- hexagonal TbAuSn (space group #186), electron transport: r2SCAN+SOC (remark: The undoped crystal's own electrons and holes change the coefficient by 10 μV/K or more up to 10²¹ per cm³ at 300 K, up to 10²¹ at 600 K and up to 10²¹ at 900 K, and the second set's often at heavier doping and lower temperature too. Those values hang on the overlap, and on giving electrons and holes the same relaxation time. r2SCAN can close a real gap. In the DFT code and without spin-orbit coupling, HSE06 gives these bands no gap) Seebeck coefficient (1e+18 cm⁻³ doping, 600 K) -21 μV/K, Seebeck coefficient (1e+19 cm⁻³ doping, 600 K) -22 μV/K, Seebeck coefficient (1e+20 cm⁻³ doping, 600 K) -28 μV/K, Seebeck coefficient (1e+21 cm⁻³ doping, 600 K) -49 μV/K
- rhombohedral Tl2CdCoF6 (space group #166): r2SCAN+U net magnetic moment μ 0.00 μB per atom
- orthorhombic SrAuCd (space group #62): r2SCAN interband part of Im ε(ω) at a photon energy of 0.5 eV 65, interband part of Im ε(ω) at a photon energy of 0.75 eV 44, interband part of Im ε(ω) at a photon energy of 1 eV 31, interband part of Im ε(ω) at a photon energy of 1.25 eV 22, interband part of Im ε(ω) at a photon energy of 1.5 eV 17, interband part of Im ε(ω) at a photon energy of 2 eV 15
- ScAlN2 (space group Pmc21), Fe on Sc's site: r2SCAN with HSE06 band edges acceptor ionization energy (0/1−) 2.97 eV, (0/1−) CTL below the CBM 1.25 eV, (1−/2−) CTL above the VBM 4.06 eV, (1−/2−) CTL below the CBM 0.17 eV
- rhombohedral Sc7BCl12 (space group #146), at T = 300 K: r2SCAN lattice thermal conductivity (kL) 2.1 W/(m·K), isotope-pure lattice thermal conductivity (LTC) 2.2 W/(m·K), κ_lat (grain size 100 nm) 1.6 W/(m·K), lattice thermal diffusivity 1.3 mm²/s, heat capacity at constant volume (Cv) 1.71 MJ/(m³ K), heat-capacity-weighted mean anharmonic linewidth relative to frequency (%) 1.5
- tetragonal Sr2MgGa3Al4 (space group #115): r2SCAN bulk resistivity times mean free path along the axis where the product is largest 134 ×10⁻¹⁶ Ω m²
- trigonal La3P2S (space group #164): r2SCAN+rVV10 density of states at the Fermi energy 0.28 per eV per atom
- amorphous Sb42Ge18Se40: r2SCAN+rVV10 (remark: a learned potential made the glass) material density 5.382 g/cm3, Young's modulus 28.386 GPa, mean number of nearest neighbours 2.870, mean bond length ⟨d⟩ 2.653 Å, ΔEf -0.068 eV/atom
- monoclinic Ba3P2Se8 (space group #14), strontium dopant on a barium site, 4e position (0.42, 0.52, 0.33), grown under conditions most conducive to this defect: r2SCAN+rVV10 with HSE06 band edges defect formation energy at the valence band maximum (q = +1) 0.32 eV, defect formation energy at the valence band maximum (q = 0) 0.38 eV
- C14 HfAl2 (space group P63/mmc): LDA cell volume per atom 16.5 A^3/atom
- tetragonal Y2NbPt9 (space group #123): r2SCAN volume-specific absorption cross-section σ_abs/V of a small sphere in H₂O (400–700 nm) 7.7 μm²/μm³, volume-specific absorption cross-section σ_abs/V of a small sphere in H₂O (700–1350 nm) 2.5 μm²/μm³
- HgTaS2 (space group R-3m): r2SCAN+rVV10 shear modulus G 20.9 GPa, Young's modulus 52.9 GPa, Poisson coefficient 0.27, D_calc 8.64 g/cm3, hydrostatic bulk modulus 33.4 GPa, elastic anisotropy index Aᵁ 8.1
- CaAuZnGe2 (space group I-4m2): r2SCAN mean imaginary part of the interband dielectric function from 800 to 2500 nm 16
- tetragonal Mg2ScAl (space group #139), in the Mg2ScZn lattice: v2-sregTM electronic DOS in a window of about ±0.2 eV centered on the Fermi energy 0.555 states/eV per atom
- monoclinic La4Ag2In5 (space group #10): r2SCAN shortest Ag–Ag distance 2.86 Å, nearest-neighbour Ag–In distance 3.06 Å, shortest In–In distance 3.08 Å, nearest-neighbour La–Ag distance 3.23 Å
- trigonal Ba3CaPu2O9 (space group #150): r2SCAN+U energy above the hull (EAH) 0.0 meV per atom, D_calc 7.31 g/cm3
- SnTe(100)/KAs(001) interface: r2SCAN+rVV10 work of separation per unit area 0.509 J m⁻², minimum atom–atom distance between film and substrate 3.01 Å, dipole-induced potential shift at the interface 2.62 eV
- Pb4Ti2Sb2O13 (space group P1), (010) surface: r2SCAN+rVV10 (remark: may be polar) γ_surf 1.17 J m⁻²
- amorphous ZrO2, P on O's site, mean over sites: HSE06 (remark: this method failed its lab check; a learned potential made the glass) (1+/0) CTL above the VBM 3.99 eV, donor ionization energy (1+/0) 1.22 eV, acceptor ionization energy (0/1−) 2.94 eV, (0/1−) CTL below the CBM 2.27 eV, (1+/1−) CTL above the VBM 3.47 eV, (1+/1−) CTL below the CBM 1.74 eV
- orthorhombic ScTiPt2 (space group #51): r2SCAN D(EF) with spin-orbit interaction 0.56 per eV per atom, SOC-corrected cohesive energy 5.84 eV/atom
- monoclinic Y4Rh4Ga (space group #12): r2SCAN electric field gradient Vzz at Ga 12.3 ×10²¹ V/m², asymmetry parameter of the electric field gradient at Ga 0.47, magnitude of the Ga quadrupole coupling constant 51.1 MHz, highest NQR transition frequency for Ga 26.5 MHz
- rhombohedral NaLa4In2N3 (space group #166): r2SCAN D_calc 5.93 g/cm3, atomization energy per atom 4.61 eV/atom, electronic density of states at the Fermi level N(EF) 0.452 per eV per atom
- orthorhombic HoY7O12 (space group #24): r2SCAN bulk modulus 150 GPa
- monoclinic BaPt2P3 (space group #14), sulfur dopant on a phosphorus site, 4e position (0.07, 0.12, 0.57), grown under conditions most conducive to this defect: r2SCAN with HSE06 band edges formation energy ΔEf with the Fermi level at the center of the bandgap 1.11 eV
- α-Ta2C (space group P-3m1): r2SCAN cell volume per atom 13.8 A^3/atom; vs experiment: volume 13.77 Å³/atom (293 K, diffraction)
- tetragonal IrCuZnGa (space group #119), (001) plane strained biaxially by +2.4%, remaining dimensions unchanged: PBEsol electronic DOS in a window of about ±0.2 eV centered on the Fermi energy 0.334 states/eV per atom, Fermi velocity averaged over the Fermi surface 6.981 10⁵ m/s, E_strained − E_unstrained 16.73 meV per atom, half-trace of the in-plane stress tensor (compression negative) 8.246 GPa
- cubic ZrCu2Hg (space group #225): mBEEF heat of formation -0.21 eV/atom
- amorphous Al62Si30Ba8 oxynitride with 34% N: r2SCAN+rVV10 (remark: a learned potential made the glass) harmonic cV at 500 K 0.847 J g⁻¹ K⁻¹, harmonic cV at 600 K 0.896 J g⁻¹ K⁻¹
- orthorhombic CaSc4O6 (space group #63): r2SCAN Ca 3d partial density of states at the Fermi level per eV per Ca atom 0.071, Sc 3d partial density of states at the Fermi level per eV per Sc atom 0.76, O 2p partial density of states at the Fermi level per eV per O atom 0.055
- amorphous La40Nb37Ba23 oxide: r2SCAN+rVV10 (remark: a learned potential made the glass) material density 5.327 g/cm3, Young's modulus 58.241 GPa, avg. CN of cations 6.353, mean bond length ⟨d⟩ 2.384 Å, ΔEf -3.338 eV/atom
- trirutile MgTa2O6: Boltzmann equation in r2SCAN wave-like tunneling fraction of the lattice thermal conductivity at 300 K calculated with r2SCAN 8.04 %, mean phonon Γ/ω (r2SCAN, 300 K) 3.1 %, lattice thermal conductivity (κxx + κyy + κzz)/3 at 300 K (r2SCAN, BTE) 6.78 W/(m·K)
- PdCoO2(01-12)/ScCl3(0001) interface: r2SCAN+rVV10 minimum atom–atom distance between film and substrate 2.91 Å, dipole-induced potential shift at the interface 0.34 eV